With GGA-PBE, we obtain for ZnSnF6 (zinc hexafluorostannate) (R-3) a computed least direct gap of 3.75 eV.
With HSE06, we obtain for Cs3AuSe2 (R-3c) a computed least direct gap of 2.86 eV.
Calculations on InKCs2Cl6 (C2/m) with HSE06 yield a computed least direct gap of 5.10 eV.
With r²SCAN+D4, we obtain for IrLiH8 (I-4) a computed least direct gap of 5.62 eV.
With HSE06, we obtain for Hg2Nb2O7 (Fd-3m) a computed least direct gap of 2.63 eV and a computed band gap with spin-orbit coupling of 1.97 eV. As measured, it has a band gap of 1.8 eV (n-type electrode).
Calculations on AlLiNa2P2 (P-4m2) with HSE06 yield a computed least direct gap of 2.15 eV.
Calculations on AlNaK2As2 (Ibam) with HSE06 yield a computed least direct gap of 2.08 eV.
With HSE06, we obtain for ordered Cs0.2Na0.2Li0.6Cl (Pmc21) a computed least direct gap of 6.49 eV.
With HSE06, we obtain for Cs2BiCuI6 (R3m) a computed least direct gap of 2.43 eV.
Calculations on LiBePO4 (Pna21) with r²SCAN yield a computed least direct gap of 7.33 eV.
With HSE06+D3, we obtain for HgBr2 (Cmc21) a computed least direct gap of 3.47 eV, a density of 6.37 g/cm³ and an energy above competing phases of -133 meV/atom. When HgBr2 (Cmc21) is measured, the band gap is 3.3 eV and the density is 6.11 g/cm³ (298 K).
With HSE06, we obtain for AgTaO3 (silver tantalate) (R-3c) a computed least direct gap of 3.51 eV.
With HSE06, we obtain for MgTiN2 (Pmmn) a computed least direct gap of 1.98 eV and a density of 3.48 g/cm³.
Calculations on Bi2YO4I (P4/mmm) with HSE06 yield a computed least direct gap of 2.76 eV.
Calculations on UCaBa2O6 (Fm-3m) with HSE06 yield a computed least direct gap of 4.16 eV.
With r²SCANh, we obtain for Ba2SiS4 (P21/m) a computed least direct gap of 4.20 eV, a density of 3.75 g/cm³ and an energy above competing phases of -42 meV/atom. Measurements on Ba2SiS4 (orthorhombic, Pnma) find a density of 3.88 g/cm³ (direct density measurement).
With HSE06+D3, we obtain for MgIn2Se4 (magnesium indium selenide) (P21/m) a computed least direct gap of 1.95 eV, a density of 5.13 g/cm³ and an energy above competing phases of 33 meV/atom.
With HSE06, we obtain for CdGeO3 ilmenite (R-3) a computed least direct gap of 3.59 eV.
With GGA-PBE, we obtain for RbCuS (P63/mmc) a computed least direct gap of 0.31 eV.
With HSE06, we obtain for AlRbSi (C2/m) a computed least direct gap of 1.12 eV.
Calculations on Tl2TeI6 (P21/c) with r²SCAN yield a computed least direct gap of 1.92 eV. When Tl2TeI6 (P21/c) is measured, the optical gap is 1.47 eV (optical).
With r²SCAN+rVV10, we obtain for CsMoI4 (R3m) a computed least direct gap of 1.59 eV.
Calculations on Ag3AsS4 (silver thioarsenate) (Pmn21) with r²SCAN+rVV10 yield a computed least direct gap of 1.01 eV.
Calculations on ZnCu2O2 (C222) with HSE06 yield a computed least direct gap of 1.70 eV, a density of 6.01 g/cm³ and an energy above competing phases of 193 meV/atom.
With HSEsol, we obtain for monoclinic copper germanium sulfide a computed least direct gap of 1.39 eV, a density of 4.56 g/cm³ and an energy above competing phases of -28 meV/atom. Measurements on it find a band gap of 1.59 eV (exciton photoluminescence) and a density of 4.36 g/cm³.
With HSE06, we obtain for MgCaLiSiN3 (C2/m) a computed least direct gap of 4.63 eV.
With r²SCAN+U, we obtain for VMn2O6 (P42/mnm) a computed least direct gap of 0.51 eV.
Calculations on YCsO2 (P63/mmc) with HSE06 yield a computed least direct gap of 4.52 eV.
With HSE06, we obtain for BeBiLiO3 (P-1) a computed least direct gap of 4.61 eV.
Calculations on PdMgBiRbO6 (P6322) with HSE06 yield a computed least direct gap of 3.86 eV.
With HSE06, we obtain for syngenite (K2Ca(SO4)2·H2O) a computed least direct gap of 7.45 eV.
Calculations on montroydite (mercury oxide) (Pnma) with GGA-PBEsol yield a computed least direct gap of 1.59 eV.